DFT results

[DFT (r2SCAN)] YSiF7 [P21]: vibrational entropy at 50 K = 11.7 J/(mol K), vibrational entropy at 100 K = 44.1 J/(mol K), vibrational entropy at 200 K = 115.2 J/(mol K), vibrational entropy at 298 K = 177.3 J/(mol K), vibrational entropy at 600 K = 311.4 J/(mol K), vibrational entropy at 1000 K = 420.3 J/(mol K)
[r2SCAN+rVV10] C8H4KNO2 [P21/c]: vibrational entropy at 50 K = 26 J/(mol K), vibrational entropy at 100 K = 67 J/(mol K), vibrational entropy at 200 K = 136 J/(mol K), vibrational entropy at 298 K = 195 J/(mol K), vibrational entropy at 600 K = 347 J/(mol K), vibrational entropy at 1000 K = 501 J/(mol K)
[DFT (r2SCAN)] Sc4AsTe3 [Cmmm]: heat capacity at constant volume (50 K) = 69.6 J/(mol K), heat capacity at constant volume (100 K) = 137.6 J/(mol K), heat capacity at constant volume (200 K) = 180.0 J/(mol K), heat capacity at constant volume (298 K) = 190.4 J/(mol K), heat capacity at constant volume (600 K) = 196.8 J/(mol K), heat capacity at constant volume (1000 K) = 198.4 J/(mol K)
[DFT (r2SCAN)] ScFe4Al [F-43m]: energy above the hull (EAH) = 68 meV per atom, cohesion energy = 4.52 eV/atom, DOS(EF) = 1.08 per eV per atom, bare Sommerfeld coefficient = 15.36 mJ/(mol K²), calculated density = 5.95 g/cc
[DFT (r2SCAN)] B20 MnSi: energy above the hull (EAH) = 0.0 meV per atom, cohesion energy = 4.28 eV/atom, DOS(EF) = 0.25 per eV per atom, bare Sommerfeld coefficient = 1.16 mJ/(mol K²), calculated density = 5.83 g/cc; vs measured: Sommerfeld coefficient = 38 mJ/(mol K²) (early sample of moderate quality, heat capacity), density = 5.826 g/cm³ (X-ray)
[DFT (r2SCAN)] LaFeHf2N4 [Cmcm]: energy above the hull (EAH) = 85 meV per atom, cohesion energy = 6.56 eV/atom, DOS(EF) = 0.18 per eV per atom, bare Sommerfeld coefficient = 3.36 mJ/(mol K²), calculated density = 9.96 g/cc, formation energy per atom including spin-orbit coupling = -1.501 eV/atom
[DFT (r2SCAN)] Ta3NbC2As2 [P3m1]: energy above the hull (EAH) = 14 meV per atom, cohesion energy = 7.10 eV/atom, DOS(EF) = 0.30 per eV per atom, bare Sommerfeld coefficient = 5.68 mJ/(mol K²), calculated density = 11.8 g/cc, formation energy per atom including spin-orbit coupling = -0.687 eV/atom
[DFT (r2SCAN)] SrCu3 [R-3m]: energy above the hull (EAH) = 0.0 meV per atom, cohesion energy = 3.43 eV/atom, DOS(EF) = 0.35 per eV per atom, bare Sommerfeld coefficient = 3.28 mJ/(mol K²), calculated density = 5.85 g/cc
[DFT (r2SCAN)] Co3Ni [C2/m]: energy above the hull (EAH) = 41 meV per atom, cohesion energy = 4.69 eV/atom, DOS(EF) = 1.04 per eV per atom, bare Sommerfeld coefficient = 9.76 mJ/(mol K²), calculated density = 9.15 g/cc
[DFT (r2SCAN)] Nb5Ni4As4 [I4/m]: energy above the hull (EAH) = 0.0 meV per atom, cohesion energy = 5.38 eV/atom, DOS(EF) = 0.48 per eV per atom, bare Sommerfeld coefficient = 14.6 mJ/(mol K²), calculated density = 8.81 g/cc
[DFT (r2SCAN)] La2Fe2C2N [C2/m]: energy above the hull (EAH) = 196 meV per atom, cohesion energy = 5.70 eV/atom, DOS(EF) = 0.26 per eV per atom, bare Sommerfeld coefficient = 4.34 mJ/(mol K²), calculated density = 7.11 g/cc
[DFT (r2SCAN)] V7S8 [P-1]: energy above the hull (EAH) = 8 meV per atom, cohesion energy = 5.06 eV/atom, DOS(EF) = 0.08 per eV per atom, bare Sommerfeld coefficient = 2.7 mJ/(mol K²), calculated density = 4.18 g/cc; vs measured: V7S8 (eliopoulosite, P3221): density = 4.545 g/cm³ (single crystal, from empirical formula with minor Ni, Fe, Co, Mo, X-ray density)
[DFT (r2SCAN)] Y5GeP4 [I4/m]: energy above the hull (EAH) = 66 meV per atom, cohesion energy = 5.43 eV/atom, DOS(EF) = 0.37 per eV per atom, bare Sommerfeld coefficient = 8.7 mJ/(mol K²), calculated density = 4.56 g/cc
[DFT (r2SCAN)] ScMn6Sn4Ge2 [P6/mmm]: energy above the hull (EAH) = 13 meV per atom, cohesion energy = 3.61 eV/atom, DOS(EF) = 0.55 per eV per atom, bare Sommerfeld coefficient = 17.0 mJ/(mol K²), calculated density = 7.34 g/cc, formation energy per atom including spin-orbit coupling = -0.211 eV/atom
[DFT (r2SCAN)] YbNiSi2 [Cmcm]: energy above the hull (EAH) = 0.0 meV per atom, cohesion energy = 4.77 eV/atom, DOS(EF) = 0.59 per eV per atom, bare Sommerfeld coefficient = 5.60 mJ/(mol K²), calculated density = 7.48 g/cc, formation energy per atom including spin-orbit coupling = -0.780 eV/atom
[DFT (r2SCAN)] CuAl2-type AgIn2: energy above the hull (EAH) = 19 meV per atom, cohesion energy = 2.60 eV/atom, DOS(EF) = 0.38 per eV per atom, bare Sommerfeld coefficient = 2.67 mJ/(mol K²), calculated density = 8.33 g/cc
[r2SCAN, harmonic] Ruddlesden-Popper Sr2TiO4 [I4/mmm]: vibrational contribution to the entropy at 298 K using the r²SCAN functional = 159.6 J/(mol K), highest Γ-point phonon frequency without LO-TO splitting (r2SCAN) = 565 cm⁻¹, r2SCAN imaginary soft-mode frequency (most negative value, 0 if none) = 0 cm⁻¹, minimum optical phonon frequency at q = 0 (r2SCAN, imaginary given as negative) = 117 cm⁻¹, r²SCAN mean phonon frequency = 300 cm⁻¹, vibrational zero-point energy at the r²SCAN level = 55.7 meV per atom; vs measured: standard entropy = 159 J/(mol K) (tetragonal, 298 K), highest zone-centre phonon = 578 cm⁻¹ (powder, Raman)
[DFT (r2SCAN)] Rh7In3 [C2/m]: energy above the hull (EAH) = 92 meV per atom, cohesion energy = 4.75 eV/atom, DOS(EF) = 0.98 per eV per atom, bare Sommerfeld coefficient = 23.2 mJ/(mol K²), calculated density = 11.46 g/cc
[DFT (r2SCAN)] ScNi2P2 [I4/mmm]: energy above the hull (EAH) = 6 meV per atom, cohesion energy = 5.03 eV/atom, DOS(EF) = 0.27 per eV per atom, bare Sommerfeld coefficient = 3.25 mJ/(mol K²), calculated density = 5.77 g/cc
[DFT (r2SCAN)] Ta3Nb6Pt [P21/m]: energy above the hull (EAH) = 33 meV per atom, cohesion energy = 6.99 eV/atom, DOS(EF) = 0.86 per eV per atom, bare Sommerfeld coefficient = 20.2 mJ/(mol K²), calculated density = 12.16 g/cc, formation energy per atom including spin-orbit coupling = -0.176 eV/atom
[DFT (r2SCAN)] ZnSnGe2O6 [C2/c]: heat capacity at constant volume (50 K) = 45 J/(mol K), heat capacity at constant volume (100 K) = 96 J/(mol K), heat capacity at constant volume (200 K) = 157 J/(mol K), heat capacity at constant volume (298 K) = 190 J/(mol K), heat capacity at constant volume (600 K) = 229 J/(mol K), heat capacity at constant volume (1000 K) = 241 J/(mol K)
[r2SCAN+rVV10] CaGa2Te4 [Cccm]: vibrational entropy at 50 K = 51.1 J/(mol K), vibrational entropy at 100 K = 126.7 J/(mol K), vibrational entropy at 200 K = 231.0 J/(mol K), vibrational entropy at 298 K = 296.8 J/(mol K), vibrational entropy at 600 K = 417.2 J/(mol K), vibrational entropy at 1000 K = 505.4 J/(mol K)
[DFT (r2SCAN)] Y2IrAl3 [P63/mmc]: energy above the hull (EAH) = 0.0 meV per atom, cohesion energy = 5.19 eV/atom, DOS(EF) = 0.32 per eV per atom, bare Sommerfeld coefficient = 4.56 mJ/(mol K²), calculated density = 6.54 g/cc, formation energy per atom including spin-orbit coupling = -0.831 eV/atom
[r2SCAN+rVV10] Tl3CrSe4 [I-43m]: energy above the hull (EAH) = 90 meV per atom, cohesion energy = 3.16 eV/atom, DOS(EF) = 0.18 per eV per atom, bare Sommerfeld coefficient = 3.28 mJ/(mol K²), calculated density = 7.24 g/cc, formation energy per atom including spin-orbit coupling = -0.407 eV/atom
[DFT (r2SCAN)] LiNbO3-type ZnSnO3 [R3c]: vibrational entropy at 50 K = 5.5 J/(mol K), vibrational entropy at 100 K = 24.0 J/(mol K), vibrational entropy at 200 K = 64.5 J/(mol K), vibrational entropy at 298 K = 99.5 J/(mol K), vibrational entropy at 600 K = 175.0 J/(mol K), vibrational entropy at 1000 K = 236.0 J/(mol K)
[PBEsol+DMFT] Zr2TiAg3 [P4/mmm]: Sommerfeld coefficient γ = 21.318 mJ/(mol K²)
[a learned potential, harmonic, at constant volume, without any electrons' part, on a structure that the potential relaxed and DFT didn't] LiMgBN2 [I-4m2]: harmonic heat capacity at 298 K by a learned potential = 80.0 J/(mol K)
[DFT (r2SCAN)] Mg8Pd2Bi [C2/m]: energy above the hull (EAH) = 42 meV per atom, cohesion energy = 2.54 eV/atom, DOS(EF) = 0.37 per eV per atom, bare Sommerfeld coefficient = 9.7 mJ/(mol K²), calculated density = 4.43 g/cc, formation energy per atom including spin-orbit coupling = -0.333 eV/atom
[DFT (r2SCAN)] TiCr5Ga2 [P-4m2]: vibrational entropy at 50 K = 12.0 J/(mol K), vibrational entropy at 100 K = 61.6 J/(mol K), vibrational entropy at 200 K = 161.6 J/(mol K), vibrational entropy at 298 K = 232.8 J/(mol K), vibrational entropy at 600 K = 367.2 J/(mol K), vibrational entropy at 1000 K = 468.0 J/(mol K)
[DFT (r2SCAN)] xenotime-type LuPO4: heat capacity at constant volume (50 K) = 13.8 J/(mol K), heat capacity at constant volume (100 K) = 40.2 J/(mol K), heat capacity at constant volume (200 K) = 76.8 J/(mol K), heat capacity at constant volume (298 K) = 98.4 J/(mol K), heat capacity at constant volume (600 K) = 129.6 J/(mol K), heat capacity at constant volume (1000 K) = 141.6 J/(mol K); vs measured: heat capacity = 99.72 J/(mol K) (298.15 K, fit to adiabatic and drop calorimetry)
[DFT (r2SCAN)] Cu3Sn with Ga on 3 of 10 Sn sites: relative volume of formation = -9.24 %, formation enthalpy = -0.0282 eV/atom, energy relative to competing phases = 0.019 eV/atom
[PBEsol+DMFT] Sm3CoSn [Pm-3m], lattice fixed to that of La3CoSn: Sommerfeld coefficient γ = 10.765 mJ/(mol K²)